LiInS2 in Pna21, on the r2SCAN structure; PBEsol-1/2; computed band gap 3.49 eV [measured: band gap 3.57 eV (orthorhombic wurtzite-type (beta-NaFeO2 type), single crystal, 300 K, optical absorption edge)]
CuFrO in Cmcm; r2SCAN+rVV10; per-atom electron population of the occupied Cu(3d) states 9.6; centroid of the occupied Cu 3d PDOS (E_VBM = 0) -2.40 eV; per-atom electron population of the occupied O(2p) states 5.2; centroid of the occupied O 2p PDOS (E_VBM = 0) -3.72 eV
FeRh₂Ge in I4/mmm; PBEsol+DMFT at 600 K with a fixed double counting; magnetic-ion PDOS normalized to the total DOS at the poorer DMFT gap edge (0 when the gap is absent or determined by a wide band) 0.00 %; site-averaged persistent magnetic moment μ_Fe in DMFT 2.80 Bohr magnetons
C₉H₄N₂O₄Pb in P2₁/c; r2SCAN+rVV10; single-layer ionization energy (IE) 4.97 eV; monolayer EA 1.41 eV; layer thickness d (between outermost atomic centres) 12.77 Å; d_interlayer (bulk) 12.82 Å; shortest interatomic distance between layers 1.72 Å
Ti₃Se₃S₂Te in Cm; rev-vdW-DF2; near-Fermi-level density of states (DOS, window half-width ≈ 0.4 eV) 0.404 states/eV per atom; Ti₃S₅Te–Ti₃Se₅Te mixing energy (P31m endmembers as reference) -6.193 meV per atom
La₄Ge₂C in Cmce; r²SCAN; average Bader volume per La atom 25.2 Å^3; average Bader volume per Ge atom 41.9 Å^3; average Bader volume per C atom 18.0 Å^3
CrInCl₆ in C2; r2SCAN+U+rVV10; square root of the a-axis mean-square displacement of Cl at 298 K 0.135 Å; root-mean-square displacement of chlorine atoms along b at 298 K 0.133 Å; rms displacement of Cl along c at 298 K 0.143 Å
ZnCrZr₂ in P4/mmm; r²SCAN; nearest-neighbour bond length d(Zr–Cr) 2.87 Å; nearest-neighbour bond length d(Zr–Zn) 2.89 Å